{"formula": "monoclinic BaAuGa₁₁", "sg": "C2/m", "xc": "DFT-r2SCAN", "energy above hull [meV/atom]": 158, "cohesive energy [eV/atom]": 2.92, "states at Fermi level [per eV per atom]": 0.34, "unenhanced Sommerfeld coefficient [mJ/(mol K²)]": 10.4, "density [g/cm³]": 7.10, "formation energy with spin-orbit coupling [eV/atom]": -0.103}
{"formula": "tetragonal CuPd₂Sn", "sg": "P4/mmm", "xc": "DFT-PBEsol", "mean linear thermal expansion coefficient at 300 K [10⁻⁶/K]": 13.82, "mean Grüneisen parameter at 300 K": 2.582, "heat capacity at constant pressure at 300 K [J/(mol K)]": 100.48, "entropy at 298.15 K [J/(mol K)]": 154.40}
{"formula": "wolframite-type magnesium tungstate (MgWO4)", "sg": "P2/c", "xc": "DFT-r2SCAN", "volume at 300 K [Å³/atom]": 11.05, "density at 300 K [g/cm³]": 6.81, "static bulk modulus [GPa]": 148, "bulk modulus at 0 K [GPa]": 144, "bulk modulus at 300 K [GPa]": 141, "heat capacity at constant pressure at 300 K [J/(mol K)]": 109.2, "measured": "volume = 11.00 Å³/atom (diffraction), density = 6.89 g/cm³, bulk modulus = 160 GPa (wolframite, powder, high-pressure x-ray diffraction), heat capacity = 109.08 J/(mol K) (298.15 K, low-temperature calorimetry)"}
{"formula": "Nb2Co3Zn2", "sg": "R-3m", "case": "(0001) surface, 12.6 Å film", "xc": "PBEsol+DMFT", "electronic heat capacity coefficient γ [mJ/(mol K²)]": 13.307}
{"formula": "tetragonal CoZnGe", "sg": "P4₂/mmc", "xc": "DFT-r2SCAN", "energy above hull [meV/atom]": 73, "cohesive energy [eV/atom]": 3.37, "states at Fermi level [per eV per atom]": 0.53, "unenhanced Sommerfeld coefficient [mJ/(mol K²)]": 3.72, "density [g/cm³]": 7.60}
{"formula": "cubic Ti₃Zn", "sg": "Pm3̄m", "xc": "PBEsol+DMFT", "electronic heat capacity coefficient γ [mJ/(mol K²)]": 12.092}
{"formula": "trigonal Mg₄Ga₃", "sg": "P3̄", "xc": "DFT-r2SCAN", "energy above hull [meV/atom]": 39, "cohesive energy [eV/atom]": 2.32, "states at Fermi level [per eV per atom]": 0.28, "unenhanced Sommerfeld coefficient [mJ/(mol K²)]": 4.62, "density [g/cm³]": 3.73}
{"formula": "orthorhombic LaY₂S₃", "sg": "Immm", "xc": "DFT-r2SCAN", "energy above hull [meV/atom]": 21, "cohesive energy [eV/atom]": 5.81, "states at Fermi level [per eV per atom]": 0.49, "unenhanced Sommerfeld coefficient [mJ/(mol K²)]": 6.96, "density [g/cm³]": 5.06}
{"formula": "monoclinic ordered Mg₀.₇₅Zn₀.₂₅Ga", "sg": "C2/m", "xc": "DFT-r2SCAN", "energy above hull [meV/atom]": 104, "cohesive energy [eV/atom]": 2.30, "states at Fermi level [per eV per atom]": 0.33, "unenhanced Sommerfeld coefficient [mJ/(mol K²)]": 1.56, "density [g/cm³]": 4.63}
{"formula": "IrPd3Pt12", "sg": "P4/mmm", "xc": "DFT-r2SCAN", "energy above hull [meV/atom]": 21, "cohesive energy [eV/atom]": 5.48, "states at Fermi level [per eV per atom]": 1.81, "unenhanced Sommerfeld coefficient [mJ/(mol K²)]": 68.3, "density [g/cm³]": 19.58, "formation energy with spin-orbit coupling [eV/atom]": -0.003}
{"formula": "orthorhombic Ni₃Ir₁₃", "sg": "Amm2", "xc": "DFT-r2SCAN", "energy above hull [meV/atom]": 80, "cohesive energy [eV/atom]": 6.59, "states at Fermi level [per eV per atom]": 1.09, "unenhanced Sommerfeld coefficient [mJ/(mol K²)]": 41.0, "density [g/cm³]": 20.27, "formation energy with spin-orbit coupling [eV/atom]": 0.065}
{"formula": "trigonal Mn₃B₇O₁₃F boracite", "xc": "r²SCAN+U", "isochoric heat capacity (50 K) [J/(mol K)]": 29, "isochoric heat capacity (100 K) [J/(mol K)]": 101, "isochoric heat capacity (200 K) [J/(mol K)]": 228, "isochoric heat capacity (298 K) [J/(mol K)]": 326, "isochoric heat capacity (600 K) [J/(mol K)]": 487, "isochoric heat capacity (1000 K) [J/(mol K)]": 552}
{"formula": "orthorhombic YZrPt₂", "sg": "Amm2", "xc": "DFT-r2SCAN", "energy above hull [meV/atom]": 55, "cohesive energy [eV/atom]": 6.52, "states at Fermi level [per eV per atom]": 0.68, "unenhanced Sommerfeld coefficient [mJ/(mol K²)]": 6.44, "density [g/cm³]": 11.58, "formation energy with spin-orbit coupling [eV/atom]": -1.205}
{"formula": "tetragonal YNi₂GeAs", "sg": "I4mm", "xc": "PBEsol+DMFT", "electronic heat capacity coefficient γ [mJ/(mol K²)]": 5.685}
{"formula": "tetragonal NiAuIn₄", "sg": "P4/mmm", "xc": "PET-OMAD-S (machine-learned potential)", "mean linear thermal expansion coefficient at 300 K [10⁻⁶/K]": 16.67, "mean Grüneisen parameter at 300 K": 2.039, "heat capacity at constant pressure at 300 K [J/(mol K)]": 149.94, "entropy at 298.15 K [J/(mol K)]": 252.90}
{"formula": "Sr3Au3Ga", "sg": "C2/m", "xc": "DFT-r2SCAN", "energy above hull [meV/atom]": 33, "cohesive energy [eV/atom]": 3.39, "states at Fermi level [per eV per atom]": 0.60, "unenhanced Sommerfeld coefficient [mJ/(mol K²)]": 9.94, "density [g/cm³]": 8.02, "formation energy with spin-orbit coupling [eV/atom]": -0.755}
{"formula": "hexagonal HfNi₆Ge₆", "sg": "P6/mmm", "xc": "PBEsol+DMFT", "electronic heat capacity coefficient γ [mJ/(mol K²)]": 22.48}
{"formula": "orthorhombic Fe₁₄CoSi", "sg": "Cmmm", "xc": "DFT-r2SCAN", "energy above hull [meV/atom]": 14, "cohesive energy [eV/atom]": 4.76, "states at Fermi level [per eV per atom]": 0.52, "unenhanced Sommerfeld coefficient [mJ/(mol K²)]": 19.8, "density [g/cm³]": 7.78}
{"formula": "BaLa2O4", "sg": "Fd-3m", "xc": "DFT-r2SCAN", "isochoric heat capacity (50 K) [J/(mol K)]": 37.8, "isochoric heat capacity (100 K) [J/(mol K)]": 85.4, "isochoric heat capacity (200 K) [J/(mol K)]": 135.8, "isochoric heat capacity (298 K) [J/(mol K)]": 154.7, "isochoric heat capacity (600 K) [J/(mol K)]": 169.4, "isochoric heat capacity (1000 K) [J/(mol K)]": 172.9}
{"formula": "orthorhombic Sr₂Pd₂Al", "sg": "Fdd2", "xc": "DFT-r2SCAN", "isochoric heat capacity (50 K) [J/(mol K)]": 58.0, "isochoric heat capacity (100 K) [J/(mol K)]": 95.5, "isochoric heat capacity (200 K) [J/(mol K)]": 115.5, "isochoric heat capacity (298 K) [J/(mol K)]": 120.0, "isochoric heat capacity (600 K) [J/(mol K)]": 123.5, "isochoric heat capacity (1000 K) [J/(mol K)]": 124.5}
{"formula": "melt-quenched amorphous (Al₂O₃)₀.₄₈₁(TiO₂)₀.₂₈₁(HfO₂)₀.₂₃₇", "xc": "r²SCAN+rVV10", "remark": "a learned potential made the glass", "vibrational entropy at 300 K [k_B per atom]": 1.78, "zero-point energy [meV/atom]": 84.0}
{"formula": "Ag₃Sn with 4/18 substitution of Ag atoms by Co", "xc": "DFT-r2SCAN", "remark": "it fails the test of stability", "volume change on forming from the elements [%]": -5.19, "heat of formation [eV/atom]": 0.119, "energy above competing phases [eV/atom]": 0.13}
{"formula": "hexagonal BaPd₄In₆", "sg": "P6̄m2", "xc": "DFT-r2SCAN", "energy above hull [meV/atom]": 3, "cohesive energy [eV/atom]": 3.59, "states at Fermi level [per eV per atom]": 0.33, "unenhanced Sommerfeld coefficient [mJ/(mol K²)]": 8.6, "density [g/cm³]": 8.73}
{"formula": "Ni3ZnC", "sg": "Pm-3m", "xc": "PBEsol+DMFT", "electronic heat capacity coefficient γ [mJ/(mol K²)]": 12.370}
{"formula": "Zr2NiSbP", "sg": "P63/mmc", "case": "+1.2% biaxial strain in the (0001) plane", "xc": "PBEsol+DMFT", "electronic heat capacity coefficient γ [mJ/(mol K²)]": 5.845}
{"formula": "cubic MgHfAuZn", "sg": "F4̄3m", "xc": "DFT-r2SCAN", "energy above hull [meV/atom]": 44, "cohesive energy [eV/atom]": 3.64, "states at Fermi level [per eV per atom]": 0.36, "unenhanced Sommerfeld coefficient [mJ/(mol K²)]": 3.40, "density [g/cm³]": 10.88, "formation energy with spin-orbit coupling [eV/atom]": -0.424}
{"formula": "tetragonal Mg₂Pd₉Bi", "sg": "P4/mmm", "xc": "DFT-r2SCAN", "energy above hull [meV/atom]": 11, "cohesive energy [eV/atom]": 3.95, "states at Fermi level [per eV per atom]": 0.81, "unenhanced Sommerfeld coefficient [mJ/(mol K²)]": 22.8, "density [g/cm³]": 10.6, "formation energy with spin-orbit coupling [eV/atom]": -0.375}
{"formula": "hexagonal Nb₄GaGeC₂", "sg": "P6̄m2", "xc": "DFT-r2SCAN", "energy above hull [meV/atom]": 16, "cohesive energy [eV/atom]": 6.55, "states at Fermi level [per eV per atom]": 0.34, "unenhanced Sommerfeld coefficient [mJ/(mol K²)]": 6.48, "density [g/cm³]": 7.75}
{"formula": "orthorhombic BaCu₂CoSe₄", "sg": "Ama2", "xc": "DFT-r2SCAN", "isochoric heat capacity (50 K) [J/(mol K)]": 82.4, "isochoric heat capacity (100 K) [J/(mol K)]": 144.0, "isochoric heat capacity (200 K) [J/(mol K)]": 181.6, "isochoric heat capacity (298 K) [J/(mol K)]": 191.2, "isochoric heat capacity (600 K) [J/(mol K)]": 197.6, "isochoric heat capacity (1000 K) [J/(mol K)]": 198.4}
{"formula": "rhombohedral Sr₃Rh₂O₆", "sg": "R3̄c", "xc": "DFT-r2SCAN", "isochoric heat capacity (50 K) [J/(mol K)]": 40, "isochoric heat capacity (100 K) [J/(mol K)]": 106, "isochoric heat capacity (200 K) [J/(mol K)]": 188, "isochoric heat capacity (298 K) [J/(mol K)]": 227, "isochoric heat capacity (600 K) [J/(mol K)]": 261, "isochoric heat capacity (1000 K) [J/(mol K)]": 270}
{"formula": "tetragonal LaFe₄Sn₆", "sg": "I4̄2m", "xc": "DFT-r2SCAN", "energy above hull [meV/atom]": 137, "cohesive energy [eV/atom]": 3.90, "states at Fermi level [per eV per atom]": 0.40, "unenhanced Sommerfeld coefficient [mJ/(mol K²)]": 10.4, "density [g/cm³]": 7.67, "formation energy with spin-orbit coupling [eV/atom]": -0.067}
{"formula": "orthorhombic CaNi(AsO₄)(OH)", "sg": "P2₁2₁2₁", "xc": "r²SCAN+U", "vibrational entropy (50 K) [J/(mol K)]": 7.2, "vibrational entropy (100 K) [J/(mol K)]": 35.1, "vibrational entropy (200 K) [J/(mol K)]": 98.1, "vibrational entropy (298 K) [J/(mol K)]": 153.9, "vibrational entropy (600 K) [J/(mol K)]": 277.2, "vibrational entropy (1000 K) [J/(mol K)]": 380.7}